Ni2ZrSc (space group Amm2, orthorhombic) by r²SCAN (remark: metallic, and in good metals electrons carry most of the heat) -> bulk over shear modulus 3.52, longitudinal sound speed 5.15 km/s, transverse sound speed 2.34 km/s, mean sound speed 2.63 km/s, Debye temperature 309 K, minimum lattice thermal conductivity 0.85 W/(m K)
AuFeV (space group I4mm, tetragonal) by r²SCAN (remark: metallic, and in good metals electrons carry most of the heat) -> bulk over shear modulus 2.13, longitudinal sound speed 4.56 km/s, transverse sound speed 2.45 km/s, mean sound speed 2.74 km/s, Debye temperature 333 K, minimum lattice thermal conductivity 0.88 W/(m K)
ZnSr2Sb2 (space group Ibam, orthorhombic) by r2SCAN+rVV10 -> bulk over shear modulus 1.77, longitudinal sound speed 3.77 km/s, transverse sound speed 2.14 km/s, mean sound speed 2.38 km/s, Debye temperature 225 K, minimum lattice thermal conductivity 0.45 W/(m K); vs lab value: ZnSr2Sb2 (P63/mmc): longitudinal speed of sound = 3.767 km/s (polycrystal, 295 K, ultrasonic pulse), transverse speed of sound = 2.174 km/s (polycrystal, 295 K, ultrasonic pulse), Debye temperature = 227 K (polycrystal, from elastic constants, from room-temperature ultrasonic sound velocities)
SnZrCuS4 (space group Imma, orthorhombic) by r²SCAN (remark: metallic, and in good metals electrons carry most of the heat) -> bulk over shear modulus 2.22, longitudinal sound speed 5.08 km/s, transverse sound speed 2.69 km/s, mean sound speed 3.01 km/s, Debye temperature 324 K, minimum lattice thermal conductivity 0.76 W/(m K)
Mn3Ag2Sr4O8Se2 (space group I4/mmm, tetragonal) by r²SCAN (remark: metallic, and in good metals electrons carry most of the heat) -> bulk over shear modulus 1.95, longitudinal sound speed 5.40 km/s, transverse sound speed 2.98 km/s, mean sound speed 3.32 km/s, Debye temperature 403 K, minimum lattice thermal conductivity 1.1 W/(m K)
ZnHf2Si (space group P21/m, monoclinic) by r²SCAN (remark: metallic, and in good metals electrons carry most of the heat) -> bulk over shear modulus 1.59, longitudinal sound speed 4.98 km/s, transverse sound speed 2.91 km/s, mean sound speed 3.23 km/s, Debye temperature 369 K, minimum lattice thermal conductivity 0.89 W/(m K)
Cu2ScYSi2 (space group P-3m1, trigonal) by r²SCAN (remark: metallic, and in good metals electrons carry most of the heat) -> bulk over shear modulus 1.59, longitudinal sound speed 6.15 km/s, transverse sound speed 3.59 km/s, mean sound speed 3.99 km/s, Debye temperature 460 K, minimum lattice thermal conductivity 1.1 W/(m K)
CrPd3Pt4 (space group I4/mmm) by r²SCAN (remark: metallic, and in good metals electrons carry most of the heat) -> bulk over shear modulus 3.02, longitudinal sound speed 4.44 km/s, transverse sound speed 2.13 km/s, mean sound speed 2.39 km/s, Debye temperature 289 K, minimum lattice thermal conductivity 0.80 W/(m K)